Simulation summary

CaYPd₄ in F4̄3m by r2SCAN -> shear elastic modulus 41.0 GPa, E-modulus 110 GPa, Poisson's ratio σ 0.34, ρ 8.21 g cm⁻³, bulk modulus under hydrostatic loading 118 GPa, universal elastic anisotropy index 0.41
2H-tin(IV) sulfide by PBE+D3 -> C33 29.5 GPa, C44 11.3 GPa, C66 46.7 GPa [lab value: C33 39 GPa (2H (also labelled 1T), trigonal berndtite, single crystal, 295 K, rho*v_L^2 from time-domain Brillouin scattering velocity)]
Mn₂₃C₆ in Fm3̄m, at p = 6 GPa by GAM -> density of states within about 0.4 eV of the Fermi energy 1.211 states/eV per atom, spin polarisation of the electronic states near the Fermi level 17.74 %, maximum spin magnetic moment on a single atom 2.127 μB
RhIrZn4Si2 in P-6m2 by r2SCAN -> N(E_F) including spin-orbit coupling 0.17 per eV per atom, atomisation energy per atom including spin-orbit effects 3.79 eV per atom